Compound  Symmetry  Functional  Volume [Å³/atom]  experiment
Ti₆CuZn₅  Cmmm, No. 65  r2SCAN meta-GGA  15.2  -
4H-GaAs  P6₃mc, No. 186  r2SCAN meta-GGA  22.8  GaAs (F-43m): volume = 22.59 Å³/atom (diffraction)